DFT results

| Crystal | Space group | System | Method | Remark | Result | observed |
|---|---|---|---|---|---|---|
| Hf6Zr2Mn | P-62m | - | r2SCAN | - | theoretical band gap with spin-orbit coupling 0.00 eV | - |
| SrAuSbTe3 | P21/m | - | HSE06 | - | theoretical band gap 0.8 eV | - |
| VMn2Si6 | C222 | - | r2SCAN | - | resistivity times mean free path along worst axis 231 ×10⁻¹⁶ Ω m² | - |
| Li2GaScO4 | I-4 | keeping the Li2GaAlO4 lattice | HSE06 | - | lowest optical phonon at the zone centre (negative if imaginary) 221.3 cm⁻¹ | - |
| Sc3RuAg2 | P4/mmm | - | r2SCAN | - | colour CIELAB (L*) 73; colour CIELAB (a*) 3; colour CIELAB (b*) 7; colour CIELAB (C*) 8 | - |
| La4FeGa3O12 | P-1 | - | r2SCAN+U | - | rms displacement at 298 K (La, a) 0.069 Å; rms displacement at 298 K (La, b) 0.074 Å; rms displacement at 298 K (La, c) 0.070 Å; rms displacement at 298 K (Fe, a) 0.060 Å; rms displacement at 298 K (Fe, b) 0.061 Å; rms displacement at 298 K (Fe, c) 0.061 Å | - |
| NiRhIr | Imm2 | - | r2SCAN | - | mean Bader charge (Ni) 0.23 e; mean Bader charge (Rh) 0.00 e; mean Bader charge (Ir) -0.23 e | - |
| WO2 | Pmna | - | r2SCAN+U, by a search for non-collinear orders | - | net moment with spins free to turn 0.00 μB per formula unit | - |
| Sr4LaFe4CrO15 | Cm | - | r2SCAN+U | - | bulk over shear modulus 1.72; longitudinal sound speed 6.94 km/s; transverse sound speed 3.97 km/s; mean sound speed 4.41 km/s; Debye temperature 579 K; minimum lattice thermal conductivity 1.6 W/(m K) | - |
| Mg3Rh4Sn4 | Immm | 119Sn Mössbauer spectroscopy | r2SCAN | - | isomer shift against CaSnO3 or SnO2 (Sn) 1.87 mm/s; quadrupole splitting (Sn) 1.63 mm/s; field gradient Vzz (Sn) -19.1 ×10²¹ V/m²; field gradient's asymmetry (Sn) 0.45 | - |
| Sc2Ir3Zn | P-3m1 | - | r2SCAN | - | permittivity at 633 nm (ε1) -4.8; permittivity at 633 nm (ε2) 17 | - |
| CaSiF6 | R-3 | - | HSE06 | - | formation energy -3.7 eV per atom | CaSiF6 (tetragonal): formation enthalpy = -2824 kJ/mol (298.15 K) |
| Al4CN2O | I-42m | at a pressure of 3 GPa | PBEsol | - | volume 11 Å³ per atom | - |
| K5UBr8 | I-4 | - | HSE06 | - | sizes of the largest moments within atomic spheres (U) 2.82 μB | - |
| BaTe4O9 | C2/c | interstitial hydrogen atom | HSE06 | - | transition level above valence band (+1/-1) 2.67 eV; transition level below conduction band (+1/-1) 1.63 eV | - |
| MgSiO3 post-perovskite | Cmcm | [010]–[100] shear strain: +1.12% | PET-OMat-S (machine-learned potential) | without LO-TO splitting | highest zone-center phonon 785 cm⁻¹ | unstrained MgSiO3 (R-3): highest zone-centre phonon = 802 cm⁻¹ (powder, 293 K, Raman spectroscopy) |
| ZnInGaSnN4 | Amm2 | Cm ordering, 50% unlike pairs | r2SCAN | - | energy relative to the Pm order 19.15 meV/atom | - |
| B2 PrMg(110) on cubic GaAs(110) | - | - | r2SCAN+rVV10 | this method failed a lab check: work of separation | work of separation 2.10 J/m² | - |
| Sr2Pd4ZnSi3 | P-4m2 | - | r2SCAN | - | volume 19 Å³ per atom | - |
| Nb3CrMn2 | P4/mmm | - | r2SCAN | - | nearest neighbours (Nb–Mn) 2.65 Å; nearest neighbours (Nb–Cr) 2.67 Å | - |
| MgGeO3 | P21/m | - | r2SCAN and r2SCAN+rVV10 | - | static dielectric constant 7 | MgGeO3 (Pbca): static permittivity = 6.8 (polycrystal, microwave dielectric measurement) |
| Sr2Ca2MnTiGe2O12 | P1 | - | r2SCAN | - | density 5.29 g/cm³; energy above competing phases 54 meV/atom; cohesive energy 5.59 eV/atom | - |
| Mg2GaAl | C2/m | - | r2SCAN | - | elastic constant (C11) 99.0 GPa; elastic constant (C12) 35.0 GPa; elastic constant (C13) 38.3 GPa; elastic constant (C22) 105 GPa; elastic constant (C23) 29.8 GPa; elastic constant (C33) 103 GPa | - |
| Rb2CaCeO4 | P2/m | - | HSE06 | - | theoretical least direct gap 4.09 eV; theoretical band gap with spin-orbit coupling 3.98 eV | - |